Calculated properties

When rutile SnO2 [P42/mnm] (+2.4% uniaxial strain along [001]) is calculated with GW (G0W0 from r²SCAN), the calculated energy gap is 2.7 eV. As measured, SnO2 (P42/mnm) has a band gap of 3.6 eV (n-type).
We ran HSE06 hybrid DFT on In3AlP3As [Amm2] and found that its calculated energy gap is 1.5 eV.
When FeNb2O6 [P42/mnm] is calculated with r²SCAN+U, the calculated energy gap is 1.4 eV. Measurements on FeNb2O6 (columbite, Pbcn) find an optical gap of 2.08 eV (Fe2+ to Nb5+ charge-transfer transition).
We ran HSE06 hybrid DFT on C7H5CaNO5 [P21/c] and found that its calculated energy gap is 5.1 eV.
We ran HISS on the (10-10) surface of Sr3RhIn3Sn2 [P-62m] (6.7 Å film) and found that its calculated energy gap is 0.0 eV.
We ran r2SCAN meta-GGA on Nb2W3Pt [Cmmm] and found that its calculated energy gap is 0.0 eV.
We ran HSE06 hybrid DFT on Ra2HfS4 [I4/mmm] and found that its calculated energy gap is 1.8 eV.
We ran r2SCAN meta-GGA on CaTi4Rh5 [P4/mmm] and found that its calculated energy gap is 0.0 eV.
When HgP2 [R3m] is calculated with GW (G0W0 from r²SCAN), the calculated energy gap is 1.1 eV.
When Tl3SmSb2Se6 [C2/m] is calculated with HSE06 hybrid DFT (remark: 4f levels left out), the calculated energy gap is 1.1 eV.
We ran r²SCAN+rVV10 on Ni2MnSe3 [P21/m] and found that its calculated energy gap is 0.0 eV.
We ran HSE06 hybrid DFT on Al2HfTe4 [P63/mmc] and found that its calculated energy gap is 0.0 eV.
When LaAlN2 [I-42d] is calculated with HSE06 hybrid DFT, the calculated energy gap is 3.2 eV.
We ran r2SCAN meta-GGA on MgIn5 [P4/mmm] and found that its calculated energy gap is 0.0 eV.
When Ti3Au2NiGaAl2 [Amm2] is calculated with HSE06 hybrid DFT, the calculated energy gap is 0.0 eV.
When SrAl2O4 [Pnma] is calculated with RS-DDH, the calculated energy gap is 7.4 eV. In the lab, SrAl2O4 (P21) shows a band gap of 6.5 eV.